Computed values

- BaAu2SiSeS3 in #1: r²SCAN+rVV10 formation energy from the elements -0.9 eV atom⁻¹
- spinel magnesium orthogermanate, Ga in an interstitial position (Ga(i)): a hydrogen-like model (on r²SCAN's band mass) (remark: a hydrogen-like estimate) depth of the donor charge transition level from the CBM 0.07 eV
- BaRh4Se8 in #12: r2SCAN formation energy relative to the convex hull 0.0 meV/atom, atomization energy per atom 4.20 eV atom⁻¹, theoretical density 7.11 g/cm^3
- RbNaTiO3 (101) surface in #15, outermost layer O, subsurface RbNaTiO: r2SCAN γ_surf 0.7 J/m2
- interface of β-(In0.25Ga0.75)2O3 with β-Ga2O3 (substrate: β-In0.25Ga1.75O3(010)): a dielectric-dependent hybrid + SOC ΔEc (β-Ga2O3 relative to β-(In0.25Ga0.75)2O3) 0.398 eV, calculated band gap of β-(In0.25Ga0.75)2O3 4.45 eV, calculated band gap of β-Ga2O3 4.86 eV
- silver indium tungstate in #15: r2SCAN Ag-site Vzz -3.71 ×10²¹ V/m², Ag-site field-gradient asymmetry parameter 0.06, In-site Vzz 5.07 ×10²¹ V/m², In-site field-gradient asymmetry parameter 0.70, magnitude of the In quadrupole coupling constant 94.6 MHz, position of the highest-frequency peak in the indium NQR spectrum 15.1 MHz
- tellurium trioxide in #167, under uniaxial strain of +2% in the [0001] direction: LDA calculated Eg 1.1 eV; vs measured: unstrained TeO3 (VF3-type rhombohedral (phase I, beta-TeO3), R-3c): band gap = 3.25 eV (powder)
- Zr6Al2GaC3 in #12, -2% biaxial strain parallel to (001): optB88-vdW density of states within about 0.4 eV of the Fermi energy 0.433 states/eV per atom
- CdSiN2 in #33: r2SCAN average frequency weighted by the Cd partial VDOS 130 cm-1, average frequency weighted by the Si partial VDOS 517 cm-1, average frequency weighted by the N partial VDOS 605 cm-1
- monoclinic zinc metasilicate pyroxene, at a temperature of 600 K: r2SCAN κph ∥ a 1.6 W/m·K, b-axis lattice thermal conductivity 1.4 W/m·K, c-axis phonon thermal conductivity kph 3.4 W/m·K
- BaCuS3 in #4, at a temperature of 300 K: r²SCAN+rVV10 third- to second-order force ratio F3/F2 in percent at classical thermal displacements 25, Γ_4ph as a percentage of Γ_total for heat-carrying phonons 8, coherences' conductivity κC as a percentage of total lattice thermal conductivity 5
- HgCdTe2 in #122: r²SCAN with spin-orbit coupling valence-band-edge spin splitting calculated with r²SCAN 4 meV, r2SCAN spin splitting at the conduction band minimum 0.000 meV, r2SCAN k-linear spin-splitting coefficient at the CBM 0.46 eV Å, proportion of Rashba-type spin texture at the CB edge calculated with r²SCAN 0.00 %, r²SCAN single-axis weight of the spin polarisation at the bottom of the conduction band 50 %
- amorphous Si59B23Ti18 oxide: r²SCAN+rVV10 (remark: a learned potential made the glass) electronic dielectric constant 2.41, zero-frequency dielectric constant 4.48
- HfZrGa2 in #38: r2SCAN real part of the dielectric function at 633 nm 2.6, dielectric loss factor ε″ at 633 nm wavelength 16
- ZrSn2S5Se in #156, at the lattice parameters of TiSn2S5Se: r²SCAN+D3(BJ) softest optical mode frequency at q = 0 (negative if unstable) 25.27 cm-1
- TiV4Cr in #216, at the lattice parameters of TiV4W: PBEsol density of states within about 0.2 eV of the Fermi energy 1.636 states/eV per atom, spin polarization near the Fermi level -7.07 %, maximum local spin moment 0.553 μ_B
- SrTiTeO6 in #149, at a temperature of 600 K: r2SCAN phonon frequency below which 50% of the heat is carried 68 cm-1, phonon frequency below which 90% of the heat is carried 193 cm-1
- K2PaSbO6 in #123: r2SCAN average QTAIM atomic volume of K 17.1 Å3, average QTAIM atomic volume of Pa 15.1 Å3, average QTAIM atomic volume of Sb 9.3 Å3, average QTAIM atomic volume of O 14.4 Å3
- La2HfCo in #62: r2SCAN Fermi-level DOS including spin-orbit effects 1.08 per eV per atom, cohesive energy with SOC 4.49 eV atom⁻¹
- NpGeI6 in C2/m: r²SCAN+rVV10 electron effective mass along a direction 12° from [10−1] 1.5 m_0, electron effective mass along a direction 12° from [101] 6.0 m_0, effective electron mass in the b direction 31 m_0
- Mn2NiZnN in #123: r2SCAN Mn 3d partial density of states at the Fermi level per eV per Mn atom 0.58, Ni 3d partial density of states at the Fermi level per eV per Ni atom 0.53, Zn 3d partial density of states at the Fermi level per eV per Zn atom 0.009, N 2p partial density of states at the Fermi level per eV per N atom 0.082
- interface of ZnSe with Zn0.625Cd0.375S0.125Se0.75Te0.125 (substrate: ZnSe(001)): HSE06 + SOC ΔEc (Zn0.625Cd0.375S0.125Se0.75Te0.125 relative to ZnSe) -0.379 eV, ΔEv (ZnSe relative to Zn0.625Cd0.375S0.125Se0.75Te0.125) -0.321 eV, calculated band gap of ZnSe 2.32 eV, calculated band gap of Zn0.625Cd0.375S0.125Se0.75Te0.125 1.62 eV
- Y2Cu2GeSn in P-6m2: PBEsol volume per atom 20 Å³ per atom
- Na2PtSe2 in Cmc21, As on Se's site, site 4a at 0 0.22 0.5: r²SCAN with HSE06 band edges (remark: further charges may be stable) number of unpaired spins in charge state 0 1, number of unpaired spins in charge state -1 0.00
- MgMnO3 in #62: r²SCAN+U (remark: without LO-TO splitting) highest-frequency Γ mode without LO–TO splitting 752 cm-1
- Cu2FeScO4 in P-3m1: r²SCAN+U shifted to the HSE06 gap calculated energy difference ΔE (absorption onset minus band gap) 0.00 eV, threshold energy for direct absorption of 10 per micrometer 2.26 eV, α_dir(589 nm) 6.6 per μm, limiting efficiency of a 0.5-micrometre-thick solar cell based on the direct absorption spectrum 22.1 %
- PtPd2Te3Se3 in P3m1: PBEsol volume per atom 22 Å³ per atom
- C4H14Cl2N2 in P21/c: r²SCAN+rVV10 formation energy from the elements -0.4 eV atom⁻¹
- β-tin monoselenide in #63, under uniaxial strain of +1% in the [001] direction: r²SCAN+rVV10 conduction-band effective mass 0.19 m_0
- (Sc0.375Gd0.625)2O3 in #206, statistically disordered mixed crystal: r2SCAN formation energy from the elements -3.7 eV atom⁻¹
- Ir2Co2PtAl5 in #2, Si-for-Al substitution (SiAl) (next to 6 Al, 3 Co, 4 Ir and 1 Pt), 1 in every 15 substituted: r2SCAN density of states within about 0.4 eV of the Fermi energy 0.317 states/eV per atom
- Mg2CaBN3 in P63/mmc: HSE06 calculated Eg 0.8 eV